Values from experiment

When Ca2Pd3Ga (Y2Rh3Ge type, R-3m, hexagonal axes, Z = 3, single crystal, 298 K, single-crystal X-ray diffraction) is measured, the volume of the unit cell is 338 Å³. When SrCl2(H2O)6 (trigonal, P321, 21 atoms per cell) is measured, the volume of the unit cell is 225.6 Å³. Researchers measured Na8Al6Si6O24Cl2 (sodalite, P-43n, 46 atoms per cell) and found that its volume of the unit cell is 693.2 Å³. Researchers measured SnPS3 (Pc, Z = 4, diffraction) and found that its volume of the unit cell is 457.3 Å³. Researchers measured MnRh (CsCl type (B2), Pm-3m, Z = 1, X-ray diffraction) and found that its volume of the unit cell is 28.4 Å³. Researchers measured K2Gd2As2Se9 (Pnma, 120 atoms per cell, 292 K, diffraction) and found that its volume of the unit cell is 3255 Å³. Researchers measured SmH2 (fluorite type, Fm-3m, 12 atoms per cell) and found that its volume of the unit cell is 155.4 Å³. Researchers measured V4Ni2N (eta (filled Ti2Ni type), Fd-3m, 112 atoms per cell) and found that its volume of the unit cell is 1284 Å³. When Ba10(ReO5)6F2 (apatite, P63cm, Z = 1) is measured, the volume of the unit cell is 797.9 Å³. When MgCu2 (Fd-3m, Z = 8, diffraction) is measured, the volume of the unit cell is 346.1 Å³. When Sr2ZnO2Cl2 (I4/mmm, 14 atoms per cell, powder, 295 K, X-ray diffraction) is measured, the volume of the unit cell is 251.8 Å³. Researchers measured KAuSe2 (P4/mbm, 8 atoms per cell, diffraction) and found that its volume of the unit cell is 217.2 Å³.